TbAsRuO (P4/nmm, roughly, of the Tb moments, by magnetic susceptibility and heat capacity, for Tb) by measurement -> Néel temperature 7 K